Simulation summary

PBEsol run on W2Al in #140 finished: V/N = 15 Å³/atom
r2SCAN run on TiCo2Al3 in #123 finished: V/N = 13 Å³/atom
r2SCAN run on IrGa in #198 finished: V/N = 14 Å³/atom [measured: IrGa (Pm-3m): volume = 13.55 Å³/atom (diffraction)]
r2SCAN+U run on KTi(SO4)2·H2O in #11 finished: V/N = 12 Å³/atom [measured: volume = 11.88 Å³/atom (150 K, diffraction)]
r2SCAN run on PtAgO2 in #10 finished: V/N = 14 Å³/atom
r2SCAN run on TiAl0.25Ga0.75 in #123, randomly mixed alloy finished: V/N = 16 Å³/atom
r2SCAN+rVV10 run on BaAg4Sb3 in #123 finished: V/N = 25 Å³/atom
r2SCAN+U+rVV10 run on MnFeO2(OH) in Cmc21 finished: V/N = 10 Å³/atom
r2SCAN run on CoPd2Pt in #123 finished: V/N = 14 Å³/atom
r2SCAN run on Sr3VSb3 in #14 finished: V/N = 35 Å³/atom
HSE03 run on La4Ir4NiPd in #12 finished: V/N = 21 Å³/atom
r2SCAN run on ScTa2Fe9 in #166 finished: V/N = 13 Å³/atom
r2SCAN run on CsSbBrF3 in P-1 finished: V/N = 25 Å³/atom
PBEsol run on Ta2V3Al in P63/mmc finished: V/N = 15 Å³/atom
MS2 run on CoSn in #221 finished: V/N = 15 Å³/atom
r2SCAN+U run on Na2YMnO4 in #15 finished: V/N = 12 Å³/atom